Calculated properties

HfNb3N2 in #99 by r2SCAN => volume 14 Å³/atom
Ca3GeTe4 in #160 by r²SCAN+rVV10 => volume 31 Å³/atom
TlSe-type InGaSe2 in I4/mcm, started as I4/mcm by r2SCAN => volume 26 Å³/atom
lanthanum(III) oxide (La2O3) in #60 by optB86b-vdW => volume 17 Å³/atom; vs experiment: La2O3 (Ia-3): volume = 18.62 Å³/atom (diffraction)
Pd3Cd in #194 by HSE06 => volume 16 Å³/atom
Pb3Gd2Zr3O12 in #229 by r2SCAN => volume 15 Å³/atom
Ti3NbMn4 in #47 by PET-OMat-S (machine-learned potential) => volume 14 Å³/atom
Ti2CN4 in P-3m1 by LDA => volume 10 Å³/atom
TaNbBi2 in Pmm2, -2% biaxial strain in the (010) plane by HISS => volume 22 Å³/atom
Li2HgSiSe4 in #42 by HSE06 => volume 24 Å³/atom
Tl3IF2 in #11 by r²SCAN+rVV10 => volume 27 Å³/atom
BaSr2O3 in #164 by PBEsol => volume 18 Å³/atom
UW3O11 in Pmma by r²SCAN+U => volume 14 Å³/atom
ZrGe2Si3N8 in #9 by PBEsol => volume 12 Å³/atom
CeCdPa2O8 in #119 by r2SCAN => volume 13 Å³/atom
strontium iron arsenide (SrFe2As2) in #139 by HSE06 => volume 21 Å³/atom; vs experiment: volume = 19.04 Å³/atom (diffraction)
Ba6Ca6Mg(CO3)13 in #146 by r2SCAN => volume 13 Å³/atom
ordered Hf0.75Ti0.25O2 in #121 by r2SCAN => volume 11 Å³/atom
Ba3Sr in P4/mmm by WC => volume 52 Å³/atom
Gd2NiO4 in #139 by r²SCAN+U => volume 12 Å³/atom
HfSnTe3 in #62 by r²SCAN+rVV10 => volume 33 Å³/atom
BaSrHg2Sb2 in #164, under 4 GPa pressure by PET-OMAD-S (machine-learned potential) => volume 28 Å³/atom
SrAsF5 in #57 by r2SCAN => volume 15 Å³/atom
cubic titanium disulphide by r2SCAN => volume 20 Å³/atom; vs experiment: TiS2 (C2/m): volume = 39.12 Å³/atom (diffraction)